DFT results

At the r²SCAN level, Y4Pt3Ga in No. 25 shows a formation energy relative to the convex hull of 17 meV/atom, a cohesion energy of 5.73 eV atom⁻¹, a N(EF) of 0.66 per eV per atom, an unrenormalized Sommerfeld coefficient γ0 of 12.40 mJ/(mol K²), a ρ_calc of 9.33 g/cc and a ΔEf with SOC of -1.167 eV atom⁻¹. At the PET-OMat, harmonic, on a structure that the potential relaxed and DFT didn't level, Ca2RuO5 in No. 5 shows a first phononic band gap edge ratio from a machine-learned interatomic potential (upper/lower, 1 when there is no gap) of 1.09, a zero-point vibrational energy (ZPVE) from a machine-learning interatomic potential of 56.6 meV/atom and a vibrational entropy at 298 K from a machine-learning potential of 182.4 J/(mol K). According to PBEsol+DMFT, Ta6Co5Cu in Immm has a Sommerfeld coefficient γ of 72.88 mJ/(mol K²). At the r²SCAN level, Ni4PtZn3 in Pmma shows a formation energy relative to the convex hull of 72 meV/atom, a cohesion energy of 3.81 eV atom⁻¹, a N(EF) of 0.70 per eV per atom, an unrenormalized Sommerfeld coefficient γ0 of 13.28 mJ/(mol K²), a ρ_calc of 10.82 g/cc and a ΔEf with SOC of -0.218 eV atom⁻¹. According to r²SCAN, harmonic, at constant volume, Sc6O5 in No. 12 has a harmonic heat capacity CV at 298 K (r2SCAN) of 228 J/(mol K). At the r²SCAN level, LaCuGa11 in No. 12 shows a formation energy relative to the convex hull of 148 meV/atom, a cohesion energy of 3.12 eV atom⁻¹, a N(EF) of 0.39 per eV per atom, an unrenormalized Sommerfeld coefficient γ0 of 12.0 mJ/(mol K²) and a ρ_calc of 6.79 g/cc. At the PBEsol+DMFT level, a (0001) slab of Ta2NbCo9 in No. 166 (12.3 Å thick) shows a Sommerfeld coefficient γ of 72.19 mJ/(mol K²). According to PBEsol+DMFT, CoAuSn in I4/mmm (at 12 GPa) has a Sommerfeld coefficient γ of 7.320 mJ/(mol K²). According to r²SCAN+rVV10, C4H4O4 in No. 7 has a lattice vibrational entropy at 50 K of 18 J/(mol K), a lattice vibrational entropy at 100 K of 49 J/(mol K), a lattice vibrational entropy at 200 K of 101 J/(mol K), a lattice vibrational entropy at 298 K of 143 J/(mol K), a lattice vibrational entropy at 600 K of 252 J/(mol K) and a lattice vibrational entropy at 1000 K of 364 J/(mol K). At the r²SCAN level, YMgRh2Si2 in No. 164 shows a formation energy relative to the convex hull of 80 meV/atom, a cohesion energy of 5.26 eV atom⁻¹, a N(EF) of 0.38 per eV per atom, an unrenormalized Sommerfeld coefficient γ0 of 5.34 mJ/(mol K²) and a ρ_calc of 6.18 g/cc. At the r²SCAN level, Mg2NiP in No. 38 shows a formation energy relative to the convex hull of 125 meV/atom, a cohesion energy of 3.33 eV atom⁻¹, a N(EF) of 0.40 per eV per atom, an unrenormalized Sommerfeld coefficient γ0 of 3.76 mJ/(mol K²) and a ρ_calc of 3.56 g/cc. At the r²SCAN level, Cs7O in P-6m2 shows a formation energy relative to the convex hull of 0.0 meV/atom, a cohesion energy of 1.40 eV atom⁻¹, a N(EF) of 0.78 per eV per atom, an unrenormalized Sommerfeld coefficient γ0 of 14.72 mJ/(mol K²) and a ρ_calc of 2.09 g/cc. At the r²SCAN level, Y4Pd3Ga in No. 25 shows a formation energy relative to the convex hull of 20 meV/atom, a cohesion energy of 4.81 eV atom⁻¹, a N(EF) of 0.64 per eV per atom, an unrenormalized Sommerfeld coefficient γ0 of 12.00 mJ/(mol K²) and a ρ_calc of 6.81 g/cc. According to r²SCAN+U, SrLaMnTaO6 in Pc has a lattice vibrational entropy at 50 K of 19 J/(mol K), a lattice vibrational entropy at 100 K of 66 J/(mol K), a lattice vibrational entropy at 200 K of 159 J/(mol K), a lattice vibrational entropy at 298 K of 234 J/(mol K), a lattice vibrational entropy at 600 K of 390 J/(mol K) and a lattice vibrational entropy at 1000 K of 513 J/(mol K). At the PBEsol+DMFT at 600 K with a fixed double counting level, V6AsP in No. 210 (double counting: fixed, bands: pbesol, kelvin: 600) shows a magnetic-ion contribution to the states at the poorer edge of the DMFT gap (0 if there is no gap or a wide band sets it) of 0.00 % and an electronic heat capacity coefficient by DMFT of 10.4 mJ/(mol K²). According to r²SCAN, Lu2Mo3O12 in C2/c has a heat capacity at constant volume (50 K) of 60 J/(mol K), a heat capacity at constant volume (100 K) of 144 J/(mol K), a heat capacity at constant volume (200 K) of 253 J/(mol K), a heat capacity at constant volume (298 K) of 313 J/(mol K), a heat capacity at constant volume (600 K) of 386 J/(mol K) and a heat capacity at constant volume (1000 K) of 408 J/(mol K). According to r²SCAN, A-La2O3 has a heat capacity at constant volume (50 K) of 24.5 J/(mol K), a heat capacity at constant volume (100 K) of 56.5 J/(mol K), a heat capacity at constant volume (200 K) of 93.0 J/(mol K), a heat capacity at constant volume (298 K) of 107.5 J/(mol K), a heat capacity at constant volume (600 K) of 120.0 J/(mol K) and a heat capacity at constant volume (1000 K) of 123.0 J/(mol K). Experimentally, La2O3 (P-3m1) has a heat capacity of 108.8 J/(mol K) (298.15 K, evaluated compilation). According to r²SCAN, EuTc(PO4)2 in No. 12 has a formation energy relative to the convex hull of 0.0 meV/atom, a cohesion energy of 5.66 eV atom⁻¹, a N(EF) of 0.28 per eV per atom, an unrenormalized Sommerfeld coefficient γ0 of 8.0 mJ/(mol K²) and a ρ_calc of 4.78 g/cc. According to PBEsol+DMFT, a (100) slab of BaNiAuP in No. 129 (5.8 Å thick) has a Sommerfeld coefficient γ of 6.740 mJ/(mol K²). According to r²SCAN, HoPtSn in P-62m (remark: 4f levels left out) has a formation energy relative to the convex hull of 0.0 meV/atom, a N(EF) of 0.28 per eV per atom, an unrenormalized Sommerfeld coefficient γ0 of 2.01 mJ/(mol K²), a ρ_calc of 12.44 g/cc and a ΔEf with SOC of -1.180 eV atom⁻¹. At the r²SCAN level, Mn3TiSe6 in No. 146 shows a heat capacity at constant volume (50 K) of 89 J/(mol K), a heat capacity at constant volume (100 K) of 177 J/(mol K), a heat capacity at constant volume (200 K) of 227 J/(mol K), a heat capacity at constant volume (298 K) of 239 J/(mol K), a heat capacity at constant volume (600 K) of 247 J/(mol K) and a heat capacity at constant volume (1000 K) of 248 J/(mol K). According to r²SCAN, Ba3SnRuO7 in I4mm has a formation energy relative to the convex hull of 24 meV/atom, a cohesion energy of 5.32 eV atom⁻¹, a N(EF) of 0.20 per eV per atom, an unrenormalized Sommerfeld coefficient γ0 of 5.6 mJ/(mol K²), a ρ_calc of 6.90 g/cc and a ΔEf with SOC of -2.355 eV atom⁻¹. At the r²SCAN level, Ni0.8Ta0.09Al0.05P0.06 glass (remark: a learned potential made the glass; some cells are partly ordered) shows a phonon entropy Sph (T = 300 K) of 3.63 k_B per atom and a zero-point energy per atom of 37.2 meV/atom. At the r²SCAN+rVV10 level, BiSc5Te4 in No. 71 shows a formation energy relative to the convex hull of 61 meV/atom, a cohesion energy of 4.57 eV atom⁻¹, a N(EF) of 0.66 per eV per atom, an unrenormalized Sommerfeld coefficient γ0 of 15.5 mJ/(mol K²), a ρ_calc of 6.16 g/cc and a ΔEf with SOC of -1.196 eV atom⁻¹. At the r²SCAN level, RhPt2Al3 in No. 123 shows a formation energy relative to the convex hull of 96 meV/atom, a cohesion energy of 5.63 eV atom⁻¹, a N(EF) of 0.34 per eV per atom, an unrenormalized Sommerfeld coefficient γ0 of 4.74 mJ/(mol K²), a ρ_calc of 11.33 g/cc and a ΔEf with SOC of -1.008 eV atom⁻¹. At the r²SCAN level, LaNiRhGaP in No. 129 shows a formation energy relative to the convex hull of 74 meV/atom, a cohesion energy of 5.03 eV atom⁻¹, a N(EF) of 0.78 per eV per atom, an unrenormalized Sommerfeld coefficient γ0 of 9.15 mJ/(mol K²) and a ρ_calc of 7.83 g/cc. According to r²SCAN, CaBiO3 in No. 146 has a heat capacity at constant volume (50 K) of 19.5 J/(mol K), a heat capacity at constant volume (100 K) of 49.0 J/(mol K), a heat capacity at constant volume (200 K) of 87.0 J/(mol K), a heat capacity at constant volume (298 K) of 104.0 J/(mol K), a heat capacity at constant volume (600 K) of 119.0 J/(mol K) and a heat capacity at constant volume (1000 K) of 122.5 J/(mol K). According to r²SCAN, VCr2PtN in No. 123 has a formation energy relative to the convex hull of 81 meV/atom, a cohesion energy of 5.07 eV atom⁻¹, a N(EF) of 0.56 per eV per atom, an unrenormalized Sommerfeld coefficient γ0 of 6.60 mJ/(mol K²), a ρ_calc of 10.03 g/cc and a ΔEf with SOC of -0.650 eV atom⁻¹. At the r²SCAN+U level, RaMn2Am2O7 in I4/mmm shows a formation energy relative to the convex hull of 77 meV/atom, a N(EF) of 0.20 per eV per atom, an unrenormalized Sommerfeld coefficient γ0 of 5.8 mJ/(mol K²), a ρ_calc of 9.78 g/cc and a ΔEf with SOC of -2.728 eV atom⁻¹. At the r²SCAN, harmonic level, Zn2SnSiP4 in No. 82 (element: Si) shows a band-edge frequency ratio f_upper/f_lower of the first phononic bandgap calculated with r2SCAN (1 if no gap exists) of 1.12, a vibrational zero-point energy at the r²SCAN level of 47.0 meV/atom, a vibrational entropy S_vib at 298 K (r2SCAN) of 208.0 J/(mol K), a mean vibration frequency of silicon atoms with the r²SCAN meta-GGA of 351 cm⁻¹, a mean force constant of Si (r2SCAN) of 235 N/m and a r2SCAN rms vibrational amplitude of Si per Cartesian direction at 0 K of 0.0476 Å. At the r²SCAN level, AmHg2Cd in No. 225 shows a cohesion energy of 1.45 eV atom⁻¹, a N(EF) of 0.50 per eV per atom, an unrenormalized Sommerfeld coefficient γ0 of 4.76 mJ/(mol K²), a ρ_calc of 12.9 g/cc and a ΔEf with SOC of -0.416 eV atom⁻¹. At the r²SCAN level, HfAs2 in P4/nmm shows a formation energy relative to the convex hull of 21 meV/atom, a cohesion energy of 4.85 eV atom⁻¹, a N(EF) of 0.34 per eV per atom, an unrenormalized Sommerfeld coefficient γ0 of 2.40 mJ/(mol K²), a ρ_calc of 9.63 g/cc and a ΔEf with SOC of -0.818 eV atom⁻¹.